Simulation summary

crystal	space group	system	experiment	theory	result
cubic Cd$_3$SnSe$_4$	Pm$\bar{3}$m, cubic	-	-	PET-OMAD-S (machine-learned potential)	directionally averaged linear coefficient of thermal expansion (CTE) at 300 K 17.27 10⁻⁶/K; overall Grueneisen parameter (T = 300 K) 1.864; C$_p$(300 K) 201.20 J/(mol K); S at 298.15 K 363.60 J/(mol K)
L12 ZrPt$_3$	-	-	-	PET-OMAD-S (machine-learned potential)	directionally averaged linear coefficient of thermal expansion (CTE) at 300 K 8.848 10⁻⁶/K; overall Grueneisen parameter (T = 300 K) 2.316; C$_p$(300 K) 98.08 J/(mol K); S at 298.15 K 152.08 J/(mol K)
TaMn	Pm-3m	-	-	PBEsol	directionally averaged linear coefficient of thermal expansion (CTE) at 300 K 5.682 10⁻⁶/K; overall Grueneisen parameter (T = 300 K) 1.602; C$_p$(300 K) 46.70 J/(mol K); S at 298.15 K 57.70 J/(mol K)
orthorhombic ordered Ta$_{0.5}$Nb$_{0.5}$Ni$_3$	Cmmm, orthorhombic	-	-	PBEsol	directionally averaged linear coefficient of thermal expansion (CTE) at 300 K 8.690 10⁻⁶/K; overall Grueneisen parameter (T = 300 K) 1.907; C$_p$(300 K) 95.24 J/(mol K); S at 298.15 K 116.48 J/(mol K)
cubic Nb$_6$PdPt	Pm$\bar{3}$, cubic	-	-	PBEsol	directionally averaged linear coefficient of thermal expansion (CTE) at 300 K 6.486 10⁻⁶/K; overall Grueneisen parameter (T = 300 K) 1.725; C$_p$(300 K) 198.40 J/(mol K); S at 298.15 K 285.04 J/(mol K)
cubic BAs	F$\bar{4}$3m, cubic	-	linear thermal expansion coefficient = 4.2 10⁻⁶/K (zinc blende, 300 to 773 K, powder XRD), Grüneisen parameter = 0.82 (295 K, from measured expansion), heat capacity = 34 J/(mol K) (zincblende, 300 K), standard entropy = 31.5 J/(mol K) (298 K)	PBEsol	directionally averaged linear coefficient of thermal expansion (CTE) at 300 K 3.974 10⁻⁶/K; overall Grueneisen parameter (T = 300 K) 0.805; C$_p$(300 K) 34.38 J/(mol K); S at 298.15 K 31.54 J/(mol K)
half-Heusler MgPtSb	F-43m	-	-	r²SCAN	directionally averaged linear coefficient of thermal expansion (CTE) at 300 K 11.35 10⁻⁶/K; overall Grueneisen parameter (T = 300 K) 1.891; C$_p$(300 K) 73.14 J/(mol K); S at 298.15 K 108.27 J/(mol K)
roquesite (CuInS$_2$)	-	-	-	PBEsol	directionally averaged linear coefficient of thermal expansion (CTE) at 300 K 6.705 10⁻⁶/K; overall Grueneisen parameter (T = 300 K) 0.838; C$_p$(300 K) 91.88 J/(mol K); S at 298.15 K 132.52 J/(mol K)
NbIr3	R-3m	-	-	PBEsol	directionally averaged linear coefficient of thermal expansion (CTE) at 300 K 6.030 10⁻⁶/K; overall Grueneisen parameter (T = 300 K) 2.320; C$_p$(300 K) 97.12 J/(mol K); S at 298.15 K 132.56 J/(mol K)
cubic In$_4$Bi$_3$P	P$\bar{4}$3m, cubic	-	-	PBEsol	directionally averaged linear coefficient of thermal expansion (CTE) at 300 K 3.732 10⁻⁶/K; overall Grueneisen parameter (T = 300 K) 0.394; C$_p$(300 K) 193.04 J/(mol K); S at 298.15 K 374.48 J/(mol K)
B2 CsI	-	at 0.5 GPa	CsI (CsCl type, Pm-3m) at ambient pressure: Grüneisen parameter = 2.01 (270 K, thermal expansion), heat capacity = 52.8 J/(mol K); CsI (Pm-3m) at ambient pressure: standard entropy = 30 cal/(mol K) (298.15 K); CsI (cubic, Pm-3m) at ambient pressure: linear thermal expansion coefficient = 50 10⁻⁶/K (single crystal)	r²SCAN	directionally averaged linear coefficient of thermal expansion (CTE) at 300 K 38.45 10⁻⁶/K; overall Grueneisen parameter (T = 300 K) 1.958; C$_p$(300 K) 52.96 J/(mol K); S at 298.15 K 119.74 J/(mol K)
tetragonal LaYV$_2$O$_8$	I$\bar{4}$m2, tetragonal	-	-	PBEsol	directionally averaged linear coefficient of thermal expansion (CTE) at 300 K 3.615 10⁻⁶/K; overall Grueneisen parameter (T = 300 K) 0.596; C$_p$(300 K) 226.3 J/(mol K); S at 298.15 K 245.5 J/(mol K)
cubic ordered PdAl$_{0.75}$In$_{1.25}$	P$\bar{4}$3m, cubic	-	-	PET-OMAD-S (machine-learned potential)	directionally averaged linear coefficient of thermal expansion (CTE) at 300 K 12.69 10⁻⁶/K; overall Grueneisen parameter (T = 300 K) 1.776; C$_p$(300 K) 72.96 J/(mol K); S at 298.15 K 112.32 J/(mol K)
MgSiO$_3$ ilmenite	-	-	linear thermal expansion coefficient = 8.13 10⁻⁶/K (298 to 876 K, X-ray cell volumes), linear thermal expansion coefficient = 10 10⁻⁶/K (ilmenite, along c, 298 to 876 K), heat capacity = 77 J/(mol K) (300 K, smoothed fit to three published calorimetric data sets), standard entropy = 53.7 J/(mol K) (298.15 K, thermal relaxation calorimetry); MgSiO3 (enstatite, Pbca): Grüneisen parameter = 1.23 (300 K)	PBEsol	directionally averaged linear coefficient of thermal expansion (CTE) at 300 K 6.561 10⁻⁶/K; CTE perpendicular to c at 300 K 5.615 10⁻⁶/K; linear thermal expansivity along c at 300 K 8.451 10⁻⁶/K; overall Grueneisen parameter (T = 300 K) 1.308; C$_p$(300 K) 80.50 J/(mol K); S at 298.15 K 54.70 J/(mol K)
cubic Li$_2$O	Fm$\bar{3}$m, cubic	-	linear thermal expansion coefficient = 33.6 10⁻⁶/K (300 to 1280 K, mean linear coefficient), heat capacity = 54.1 J/(mol K) (298 K), standard entropy = 37.6 J/(mol K) (298 K)	LDA	directionally averaged linear coefficient of thermal expansion (CTE) at 300 K 17.16 10⁻⁶/K; overall Grueneisen parameter (T = 300 K) 1.328; C$_p$(300 K) 51.69 J/(mol K); S at 298.15 K 33.75 J/(mol K)
cubic antiperovskite Sr$_3$NSb	-	-	-	PBEsol	directionally averaged linear coefficient of thermal expansion (CTE) at 300 K 12.97 10⁻⁶/K; overall Grueneisen parameter (T = 300 K) 1.363; C$_p$(300 K) 119.55 J/(mol K); S at 298.15 K 195.15 J/(mol K)
orthorhombic SrCu$_2$Si$_2$	Fmmm, orthorhombic	-	-	PBEsol	directionally averaged linear coefficient of thermal expansion (CTE) at 300 K 13.18 10⁻⁶/K; overall Grueneisen parameter (T = 300 K) 1.636; C$_p$(300 K) 118.25 J/(mol K); S at 298.15 K 152.30 J/(mol K)
MoNi4	I4/m	-	-	PBEsol	directionally averaged linear coefficient of thermal expansion (CTE) at 300 K 8.909 10⁻⁶/K; overall Grueneisen parameter (T = 300 K) 1.923; C$_p$(300 K) 120.00 J/(mol K); S at 298.15 K 139.50 J/(mol K)
rhombohedral ZrAl$_2$B$_6$	R$\bar{3}$m, rhombohedral	-	-	PET-OMAD-S (machine-learned potential)	directionally averaged linear coefficient of thermal expansion (CTE) at 300 K 7.358 10⁻⁶/K; overall Grueneisen parameter (T = 300 K) 1.491; C$_p$(300 K) 144.36 J/(mol K); S at 298.15 K 111.42 J/(mol K)
hexagonal AlB$_2$	P6/mmm, hexagonal	-	heat capacity = 43.64 J/(mol K) (298.15 K), standard entropy = 34.73 J/(mol K) (298.15 K)	PBEsol	directionally averaged linear coefficient of thermal expansion (CTE) at 300 K 9.288 10⁻⁶/K; overall Grueneisen parameter (T = 300 K) 1.632; C$_p$(300 K) 48.78 J/(mol K); S at 298.15 K 35.97 J/(mol K)
PbZrO3	R3c	-	-	PET-OMAD-S (machine-learned potential)	directionally averaged linear coefficient of thermal expansion (CTE) at 300 K 11.16 10⁻⁶/K; overall Grueneisen parameter (T = 300 K) 1.438; C$_p$(300 K) 107.55 J/(mol K); S at 298.15 K 140.45 J/(mol K)
B2 MgY	Pm-3m	-	-	PBEsol	directionally averaged linear coefficient of thermal expansion (CTE) at 300 K 14.06 10⁻⁶/K; overall Grueneisen parameter (T = 300 K) 1.193; C$_p$(300 K) 49.78 J/(mol K); S at 298.15 K 73.64 J/(mol K)
cubic ordered YSb$_{0.25}$As$_{0.75}$	Pm$\bar{3}$m, cubic	-	-	PBEsol	directionally averaged linear coefficient of thermal expansion (CTE) at 300 K 10.36 10⁻⁶/K; overall Grueneisen parameter (T = 300 K) 1.518; C$_p$(300 K) 48.36 J/(mol K); S at 298.15 K 70.58 J/(mol K)
L21 HfPd$_2$Al	-	-	linear thermal expansion coefficient = 14 10⁻⁶/K (cubic Heusler, 293 to 723 K, high-temperature powder x-ray diffraction)	PBEsol	directionally averaged linear coefficient of thermal expansion (CTE) at 300 K 11.81 10⁻⁶/K; overall Grueneisen parameter (T = 300 K) 2.449; C$_p$(300 K) 99.56 J/(mol K); S at 298.15 K 164.72 J/(mol K)